* LuFeB₂ in Pnma: a learned potential, quasi-harmonic to first order, on a structure that the potential relaxed and DFT didn't αL (directional avg., 300 K, ML potential) 7.8 ppm/°C, mean linear thermal expansion coefficient from 300 to 1000 K predicted by a machine-learning potential 9.1 ppm/°C, MLIP-predicted mode-averaged Gruneisen parameter at room temperature 1.32, constant-volume temperature derivative of pressure at room temperature from a machine-learned force field 3.73 MPa/K, αa(300 K) from a machine-learned interatomic potential 9.6 ppm/°C, coefficient of thermal expansion in the b direction at room temperature calculated with a machine learning interatomic potential 6.9 ppm/°C
* NaPH₂S₄ in P2₁: r2SCAN+rVV10 density 1.95 g/cm³, atomization energy per atom 3.19 eV/atom
* antiperovskite Sr₃NSb in Pm3̄m, under 2 GPa: HSE06@PBE calculated direct gap Eg,dir 1.085 eV [experiment: Sr3NSb (Pm-3m) at ambient pressure: band gap 1.15 eV (powder, diffuse reflectance)]
* Cs₂BiAuBr₆ in Fm3̄m: HSE06 calculated band gap 0.91 eV
* Au(AsF₆)F₂ in P1̄: r2SCAN+rVV10 density 5.07 g/cm³, decomposition energy ΔEd (compound minus competing phases) 27 meV/atom, atomization energy per atom 3.18 eV/atom
* Eu2PF2 in P-3m1: r2SCAN density 6.26 g/cm³, decomposition energy ΔEd (compound minus competing phases) 22 meV/atom, atomization energy per atom 4.88 eV/atom, electronic density of states at the Fermi level N(EF) 1.25 per eV per atom
* NaMn₄P₃ in P4/mmm: r2SCAN largest site-resolved magnetic moment 3.69 μB, saturation magnetisation μ_0M_s 0.00 T, FM stabilisation energy against the most favourable competing order -210 meV per magnetic atom
* CsLiF₂ in P4/mmm: optB88-vdW (remark: doubtful: the cell and its end members may not have kept one structure) E_mix (ref. LiF and CsF, both Fm3̄m) 528.7 meV/atom
* HfNbC₂ in I4₁/amd: PET-OMAD-S (machine-learned potential) volume 11.6 A^3/atom
* Na2In3 in P4/m: r2SCAN magnetic moment per atom 0.00 Bohr magnetons per atom
* Li₂CN₂ in I4/mmm: GW (G0W0 from PBE) (remark: doubtful: the step to a band edge, which was taken from another method's bands, may not hold here) calculated band gap 5.91 eV
* TlHS in Cmc2₁: HSE06+D3 calculated band gap 1.76 eV
* NaSnTeI in P4/nmm: r2SCAN+rVV10 calculated Kane energy EP of the lowest direct interband transition 2.44 eV
* fluorite-type PbO₂: r2SCAN volume 12.5 A^3/atom [experiment: PbO2 (P42/mnm): volume 13.88 Å³/atom (diffraction)]
* CaGa₂S₄ in I4̄: r2SCAN magnetic moment per atom 0.00 Bohr magnetons per atom
* Se in C2/m, at 4.5 GPa: PBE average electron speed at the Fermi level 5.775 10⁵ m/s